Calculated properties

According to r2SCAN, Chevrel-phase Mo$_{3}$S$_{4}$ (at T = 600 K) has a κ$_{L}$,a of 2.8 W/m·K, a lattice thermal conductivity along [010] of 2.8 W/m·K and a lattice thermal conductivity κ$_{l}$ in the c direction of 2.8 W/m·K.
At the r²SCAN+rVV10 level, 1T-PtS2 (P-3m1) (at 300 K) shows a κ$_{L}$,a of 130 W/m·K, a lattice thermal conductivity along [010] of 130 W/m·K and a lattice thermal conductivity κ$_{l}$ in the c direction of 5.9 W/m·K. When PtS2 (P-3m1) is measured, the thermal conductivity is 85.6 W/(m K) (film, 4 nm, in the basal plane, 295 K, optothermal Raman).
At the r²SCAN+rVV10 level, wurtzite InP (#186) (at T = 300 K) shows a lattice thermal conductivity κ$_{L}$ of 58 W/m·K, an isotopically pure κ$_{ph}$ of 59 W/m·K, a polycrystalline lattice thermal conductivity (100 nm grain size) of 14 W/m·K, a thermal diffusivity α (lattice only) of 40 mm²/s, an isochoric heat capacity Cv of 1.47 MJ/(m³ K) and an anharmonic phonon line width in % of frequency (heat-capacity-weighted average) of 0.26. Measurements on InP (cubic, F-43m) find a thermal conductivity of 68 W/(m K) (300 K).
According to r²SCAN+rVV10, trigonal CdPb$_{2}$I$_{6}$ (#162) (at T = 300 K) has a lattice thermal conductivity κ$_{L}$ of 0.64 W/m·K, an isotopically pure κ$_{ph}$ of 0.64 W/m·K, a polycrystalline lattice thermal conductivity (100 nm grain size) of 0.51 W/m·K, a thermal diffusivity α (lattice only) of 0.64 mm²/s, an isochoric heat capacity Cv of 1.01 MJ/(m³ K) and an anharmonic phonon line width in % of frequency (heat-capacity-weighted average) of 7.5.
According to r2SCAN, orthorhombic Bi$_{2}$Co$_{2}$NbSc (#31) (at T = 600 K) has a κ$_{L}$,a of 5.3 W/m·K, a lattice thermal conductivity along [010] of 4.6 W/m·K and a lattice thermal conductivity κ$_{l}$ in the c direction of 5.7 W/m·K.
At the r2SCAN level, 8H-SiC (P63mc) (at 600 K) shows a lattice thermal conductivity κ$_{L}$ of 130 W/m·K, an isotopically pure κ$_{ph}$ of 140 W/m·K, a polycrystalline lattice thermal conductivity (100 nm grain size) of 60 W/m·K, a thermal diffusivity α (lattice only) of 40 mm²/s, an isochoric heat capacity Cv of 3.33 MJ/(m³ K) and an anharmonic phonon line width in % of frequency (heat-capacity-weighted average) of 0.37.
At the r²SCAN+rVV10 level, rhombohedral Ga$_{4}$InSb$_{5}$ (#160) (at T = 300 K) shows a lattice thermal conductivity κ$_{L}$ of 15 W/m·K, an isotopically pure κ$_{ph}$ of 15 W/m·K, a polycrystalline lattice thermal conductivity (100 nm grain size) of 6.2 W/m·K, a thermal diffusivity α (lattice only) of 11 mm²/s, an isochoric heat capacity Cv of 1.33 MJ/(m³ K) and an anharmonic phonon line width in % of frequency (heat-capacity-weighted average) of 0.62. In the lab, Ga0.8In0.2Sb (alloy, F-43m) shows a thermal conductivity of 0.068 W/(cm K) (polycrystal, 300 K).
According to r²SCAN+U, orthorhombic CrScO$_{3}$ (#62) (at T = 300 K) has a κ$_{L}$,a of 6.7 W/m·K, a lattice thermal conductivity along [010] of 5.7 W/m·K and a lattice thermal conductivity κ$_{l}$ in the c direction of 5.4 W/m·K.
According to r2SCAN, trigonal SnZnTeO$_{6}$ (#150) (at T = 600 K) has a κ$_{L}$,a of 2.9 W/m·K, a lattice thermal conductivity along [010] of 2.9 W/m·K and a lattice thermal conductivity κ$_{l}$ in the c direction of 2.8 W/m·K.
At the r2SCAN level, melilite-type Be$_{2}$Pr$_{2}$GeO$_{7}$ (at T = 300 K) shows a κ$_{L}$,a of 7.7 W/m·K, a lattice thermal conductivity along [010] of 7.7 W/m·K and a lattice thermal conductivity κ$_{l}$ in the c direction of 8.6 W/m·K.
According to r2SCAN, orthorhombic CaYO$_{4}$B (#62) (at T = 600 K) has a lattice thermal conductivity κ$_{L}$ of 2.6 W/m·K, an isotopically pure κ$_{ph}$ of 2.7 W/m·K, a polycrystalline lattice thermal conductivity (100 nm grain size) of 2.3 W/m·K, a thermal diffusivity α (lattice only) of 0.92 mm²/s, an isochoric heat capacity Cv of 2.85 MJ/(m³ K) and an anharmonic phonon line width in % of frequency (heat-capacity-weighted average) of 3.8.
According to r2SCAN, monoclinic Cu$_{2}$B$_{2}$Se$_{3}$S (#5) (at T = 300 K) has a lattice thermal conductivity κ$_{L}$ of 7.0 W/m·K, an isotopically pure κ$_{ph}$ of 7.2 W/m·K, a polycrystalline lattice thermal conductivity (100 nm grain size) of 3.3 W/m·K, a thermal diffusivity α (lattice only) of 3.3 mm²/s, an isochoric heat capacity Cv of 2.15 MJ/(m³ K) and an anharmonic phonon line width in % of frequency (heat-capacity-weighted average) of 1.7.
At the r2SCAN level, monoclinic MgZn$_{2}$As$_{2}$O$_{8}$ (#14) (at T = 600 K) shows a lattice thermal conductivity κ$_{L}$ of 1.3 W/m·K, an isotopically pure κ$_{ph}$ of 1.3 W/m·K, a polycrystalline lattice thermal conductivity (100 nm grain size) of 1.2 W/m·K, a thermal diffusivity α (lattice only) of 0.47 mm²/s, an isochoric heat capacity Cv of 2.85 MJ/(m³ K) and an anharmonic phonon line width in % of frequency (heat-capacity-weighted average) of 7.5.
At the r2SCAN level, hexagonal Os$_{3}$Ba$_{5}$O$_{15}$Cl (#185) (at T = 300 K) shows a κ$_{L}$,a of 0.81 W/m·K, a lattice thermal conductivity along [010] of 0.81 W/m·K and a lattice thermal conductivity κ$_{l}$ in the c direction of 1.0 W/m·K.
According to r2SCAN, Sc2SeO6 (P321) (at 600 K) has a lattice thermal conductivity κ$_{L}$ of 3.1 W/m·K, an isotopically pure κ$_{ph}$ of 3.1 W/m·K, a polycrystalline lattice thermal conductivity (100 nm grain size) of 2.6 W/m·K, a thermal diffusivity α (lattice only) of 0.91 mm²/s, an isochoric heat capacity Cv of 3.41 MJ/(m³ K) and an anharmonic phonon line width in % of frequency (heat-capacity-weighted average) of 3.4.
According to r2SCAN, orthorhombic CuNaPO$_{4}$ (#19) (at T = 300 K) has a κ$_{L}$,a of 1.9 W/m·K, a lattice thermal conductivity along [010] of 1.2 W/m·K and a lattice thermal conductivity κ$_{l}$ in the c direction of 1.8 W/m·K.
At the r2SCAN level, orthorhombic CaTeO$_{4}$ (#60) (at T = 600 K) shows a κ$_{L}$,a of 2.5 W/m·K, a lattice thermal conductivity along [010] of 2.3 W/m·K and a lattice thermal conductivity κ$_{l}$ in the c direction of 3.9 W/m·K.
At the r2SCAN level, rhombohedral HfBa$_{4}$O$_{6}$ (#167) (at T = 300 K) shows a lattice thermal conductivity κ$_{L}$ of 2.3 W/m·K, an isotopically pure κ$_{ph}$ of 2.3 W/m·K, a polycrystalline lattice thermal conductivity (100 nm grain size) of 1.9 W/m·K, a thermal diffusivity α (lattice only) of 1.2 mm²/s, an isochoric heat capacity Cv of 2.00 MJ/(m³ K) and an anharmonic phonon line width in % of frequency (heat-capacity-weighted average) of 3.1.
At the r²SCAN+U level, triclinic MnAgF6 (P-1, #2) (300 K) shows a κ$_{L}$,a of 3.3 W/m·K, a lattice thermal conductivity along [010] of 2.5 W/m·K and a lattice thermal conductivity κ$_{l}$ in the c direction of 3.6 W/m·K.
At the r2SCAN level, RuSbO4 (P21/c) (at 300 K) shows a κ$_{L}$,a of 39 W/m·K, a lattice thermal conductivity along [010] of 34 W/m·K and a lattice thermal conductivity κ$_{l}$ in the c direction of 42 W/m·K.
At the r2SCAN level, LaAg2O4 (C2/c) (at 600 K) shows a κ$_{L}$,a of 5.2 W/m·K, a lattice thermal conductivity along [010] of 5.3 W/m·K and a lattice thermal conductivity κ$_{l}$ in the c direction of 5.1 W/m·K.
According to r2SCAN, hexagonal ZnRbF$_{3}$ (at T = 300 K) has a κ$_{L}$,a of 1.9 W/m·K, a lattice thermal conductivity along [010] of 1.9 W/m·K and a lattice thermal conductivity κ$_{l}$ in the c direction of 2.0 W/m·K.
At the r2SCAN level, monoclinic Gd$_{2}$GeO$_{5}$ (#15) (at T = 300 K) shows a lattice thermal conductivity κ$_{L}$ of 2.6 W/m·K, an isotopically pure κ$_{ph}$ of 2.6 W/m·K, a polycrystalline lattice thermal conductivity (100 nm grain size) of 2.0 W/m·K, a thermal diffusivity α (lattice only) of 1.2 mm²/s, an isochoric heat capacity Cv of 2.22 MJ/(m³ K) and an anharmonic phonon line width in % of frequency (heat-capacity-weighted average) of 2.4.
According to r²SCAN+U, monoclinic RuCo$_{2}$Ba$_{3}$O$_{9}$ (#8) (at T = 300 K) has a κ$_{L}$,a of 4.1 W/m·K, a lattice thermal conductivity along [010] of 4.1 W/m·K and a lattice thermal conductivity κ$_{l}$ in the c direction of 4.1 W/m·K.